DFT results

Formula & Symmetry & System & Functional & Result & measured \\
\hline
PdSeS & C2/m & - & r²SCAN+rVV10 & density 6.23 g cm⁻³; energy above the convex hull of competing phases 42 meV per atom; cohesion energy 3.70 eV/atom; DOS at E$_F$ 0.09 per eV per atom & - \\
Na$_2$LiI$_3$Br$_2$ & C2/m & - & r²SCAN+rVV10 & formation enthalpy -1.20 eV/atom & - \\
TaRuNiAl & P4mm & - & r2SCAN & lowest ω$_{opt}$(Γ) (< 0 if imaginary) 132.6 cm⁻¹ & - \\
Cu3GeO5 & P2/m & - & r2SCAN & formation enthalpy -1.07 eV/atom & - \\
ZrSi & - & (010)-oriented film, ~8 Å thick, outermost Si replaced by C & PBE & density of electronic states g(E) within roughly 0.2 eV on either side of the Fermi level 0.393 states/eV per atom & - \\
CsCrI3 & P63/mmc & - & r2SCAN & highest magnetic moment on any atom 3.81 μ_B; μ_0M_s 0.24 T; Fermi-level spin polarization magnitude 100 %; magnetic energy difference ΔE = E$_{other}$ − E$_{FM}$ (lowest-energy other order) 8 meV per magnetic atom & CsCrI3 (β, Pbcn): ordered moment = 3.16 μB (for Cr, 1.2 K, neutron diffraction) \\
BaAg$_2$Ge$_2$ & I4/mmm & - & r2SCAN & density 7.20 g cm⁻³; energy above the convex hull of competing phases 15 meV per atom; cohesion energy 3.47 eV/atom; DOS at E$_F$ 0.35 per eV per atom & - \\
KSCN & Pbcm & - & r2SCAN & ω$_{max}$(Γ) without LO-TO splitting 2084 cm⁻¹; position of the strongest Raman peak between 700 and 1400 cm⁻¹ 793 cm⁻¹; scattering efficiency S of the strongest band at Raman shifts from 700 to 1400 cm⁻¹ 52.7 10⁻⁹ per cm and steradian; total Raman dS/dΩ (non-LO modes, 700–1400 cm⁻¹) 61.1 10⁻⁹ per cm and steradian; integrated intensity of the strongest Raman peak between 700 and 1400 cm⁻¹ relative to the whole spectrum 6 % & - \\
Sr$_2$MgWO$_6$ & I4/m & - & PBE & net magnetic moment μ 0.00 Bohr magnetons per atom & - \\
Ac$_2$Pt & R$\bar{3}$m & H in an interstitial position & r2SCAN & binding energy (BE) of one additional H atom 0.67 eV; ΔV$_{rel}$(H_i) -5.4 Å^3; total magnetic moment of the cell with one extra H atom relative to the pristine cell 0.00 μ_B & - \\
Zn$_3$STe$_2$ & I$\bar{4}$m2 & - & PBE & Debye temperature derived from elastic moduli 243.1 K & - \\
monoclinic As$_2$Te$_3$ & - & - & r2SCAN & conduction-band density of states effective mass 0.55 m_e; lightest-direction m$_e$* (r2SCAN) 0.07 m_e; maximum eigenvalue of the r2SCAN electron effective mass tensor 1.22 m_e; vertical energy gap from the conduction band edge to the next band up 0.57 eV; hole DOS mass 0.59 m_e; hole effective mass in the lightest direction 0.13 m_e & electron mass = 0.36 m_e (300 K), hole mass = 0.5 m_e \\
BaAlGeH & P3m1 & 4 GPa & PBE+D3(BJ) & calculated lowest direct bandgap 1.240 eV & - \\
RhI$_2$Cl & Cmc2$_1$ & - & r²SCAN+rVV10, averaged at 300 K & avg. m$_h$* 2.54 m_e & - \\
PdZr$_2$S$_4$ & Cm & - & vdW-DF3-opt2 & density 4.78 g cm⁻³ & - \\
LiAsSe$_2$ & R$\bar{3}$ & - & r2SCAN & density 4.11 g cm⁻³; energy above the convex hull of competing phases 13 meV per atom; cohesion energy 3.00 eV/atom & - \\
Zr$_3$Ir$_3$BeP$_2$ & P$\bar{6}$2m & - & PBEsol, quasi-harmonic to first order & PBEsol coefficient of linear thermal expansion (CLTE) at 300 K, averaged over the three axes 7.1 10⁻⁶/K; mean linear CTE (300–1000 K, PBEsol) 7.7 10⁻⁶/K; Grüneisen γ (PBEsol, 300 K) 1.91 & - \\
monoclinic wolframite ScNbO$_4$ & - & - & HSE06 & calculated E$_g$^dir 5.16 eV; calculated E$_g$^SOC 5.13 eV & optical gap = 4.8 eV (from a fit with excitons, not a Tauc plot, at room temperature, by diffuse reflectance, on a powder) \\
TlB2F7 & Pa-3 & - & r2SCAN & net magnetic moment μ 0.00 Bohr magnetons per atom & - \\
AlNbC$_2$ & P3m1 & - & PBEsol & formation enthalpy 0.04 eV/atom & - \\
FeGa$_2$ & I$\bar{4}$2d & double counting: following, kelvin: 600 & PBEsol+DMFT at 600 K & relative DMFT spectral weight of the magnetic ions at the poorer gap edge (taken as 0 for no gap or a gap set by a wide band) 0.0 % & - \\
Pd5In4Ga & P4/mmm & wavelength: 800, thickness: 10 & r2SCAN & plasma energy (minimum over polarisation directions) 6.43 eV; second-largest principal plasma energy ħω_p as a fraction of the largest 1; reflectivity at 800 nm 86 %; plasmonic figure of merit −ε′/ε″ at 800 nm 2.82; L* colour parameter 74; red–green coordinate a* 3 & - \\
TiMn$_2$Ni$_3$Sb$_3$ & Imm2 & - & r2SCAN & density 7.48 g cm⁻³; energy above the convex hull of competing phases -12 meV per atom; cohesion energy 4.12 eV/atom; DOS at E$_F$ 0.22 per eV per atom & - \\
Ag$_3$Ni$_2$F$_7$ & Amm2 & - & r²SCAN+U & density 6.11 g cm⁻³ & - \\